## titanium disulphide (TiS₂) (space group P6₃mc), conduction electrons
HSE06 + spin-orbit coupling results
thermoelectric power (TEP) at 600 K with doping of 1e+18 per cubic centimetre: -601 μV/K
thermoelectric power (TEP) at 600 K with doping of 1e+19 per cubic centimetre: -552 μV/K
thermoelectric power (TEP) at 600 K with doping of 1e+20 per cubic centimetre: -356 μV/K
thermoelectric power (TEP) at 600 K with doping of 1e+21 per cubic centimetre: -160 μV/K

## Hf₇TiO₁₆ (space group P-1)
r2SCAN results
conduction-band effective mass at 25° to the b direction: 41 m_0

## Ca3AlSb3 (space group Pnma), at 300 K
r²SCAN+rVV10 results
frequency at 50% cumulative lattice thermal conductivity: 43 cm^-1
frequency at 90% cumulative lattice thermal conductivity: 89 cm^-1

## C24H20N2O10Pb2 (space group P-1)
r²SCAN+rVV10 results
shear modulus μ: 7.1 GPa
elastic modulus (E): 18.8 GPa
negative ratio of transverse to axial strain: 0.32
mass density: 2.63 g/cm^3
B: 16.4 GPa
elastic anisotropy index Aᵁ: 3.5

## TiMnSi2 (space group Immm)
r2SCAN results
3d orbital population per Ti atom (occupied states): 3.0
centroid of the occupied Ti 3d PDOS (E_F = 0): -2.20 eV
3d orbital population per Mn atom (occupied states): 6.1
centroid of the occupied Mn 3d PDOS (E_F = 0): -2.20 eV
3p orbital population per Si atom (occupied states): 2.9
centroid of the occupied Si 3p PDOS (E_F = 0): -4.12 eV

## SrAl2As2 (space group P63/mmc)
r2SCAN results
ΔE_f: -0.83 eV atom⁻¹

## NaSrBiBr₆ (space group P-31c)
r²SCAN+rVV10 results
absolute value of the nuclear quadrupole coupling constant of strontium: 12.4 MHz
frequency of the uppermost Sr NQR line: 2.07 MHz
EFG tensor eigenvalue V_zz for Bi: 1.38 ×10²¹ V/m²
Bi quadrupolar asymmetry parameter η_Q: 0.00
absolute value of the nuclear quadrupole coupling constant of bismuth: 14.0 MHz
frequency of the uppermost Bi NQR line: 2.34 MHz

## SnS₂/CdI₂ bilayer
r²SCAN+rVV10 with HSE06 band edges results
band offset CBM(SnS₂) − CBM(CdI₂): -1.368 eV

## Sr3Ga3N5 (space group P-1)
r²SCAN + spin-orbit coupling results
valence-band spin splitting: 0.00 meV
valence-band spin-splitting coefficient α: 0.00 eV Å
spin splitting Δ_CB: 0.00 meV
spin-splitting coefficient α_CB: 0.00 eV Å

## C₁₂H₈B₂Br₂O₂ (space group P2₁/c)
r²SCAN+rVV10 results
theoretical energy band gap: 2.75 eV

## MnNpBr₆ (space group R-3)
r²SCAN+U+rVV10 results
effective mass of conduction electrons within the a–b plane: 12 m_0
effective electron mass in the c direction: 4.2 m_0

## Sr₂AuGe (space group P4/mmm)
r2SCAN results
DOS at the Fermi level (SOC included): 0.46 per eV per atom

## Fe₂Ni₃Zn (space group Cmmm)
r2SCAN results
mass density: 8.48 g/cm^3
ΔE vs. competing phases: 66 meV per atom
cohesive energy of the solid: 4.22 eV atom⁻¹
N(E_F): 0.49 per eV per atom

## Fe₃Ni₂₀B₆ (space group Fm-3m)
PBEsol results
minority-spin electron-phonon coupling constant λ: 0.19
λ_tr (minority spin): 0.20

## body-centered tetragonal In(001)/cubic NbC(100) stack
r²SCAN+rVV10 results
work of separation (WoS): 1.12 J/m²
shortest distance across the interface: 2.45 Å
contact potential difference: 0.199 eV

## matlockite-type barium fluoride iodide
r²SCAN+rVV10 results
elastic tensor component C11: 63.9 GPa
elastic tensor component C12: 26.0 GPa
elastic tensor component C13: 27.8 GPa
elastic tensor component C33: 37.1 GPa
elastic tensor component C44: 23.0 GPa
elastic tensor component C66: 27.1 GPa
experimental value: C11 55.8 GPa (sound velocities), C33 31.9 GPa (sound velocities), C44 19.2 GPa (sound velocities), C66 24.3 GPa (sound velocities)